Computed values

PmRhTe [F-43m] by r2SCAN -> V/N 24.1 Å³/atom
Li6YLuAs4 [#12] by PBEsol -> V/N 16.7 Å³/atom
thorium monophosphide (ThP) [#225] by r2SCAN -> V/N 25.2 Å³/atom [observed: volume = 24.69 Å³/atom (diffraction)]
vacancy-ordered double perovskite cesium hexaiodotellurate by PBEsol -> V/N 43.4 Å³/atom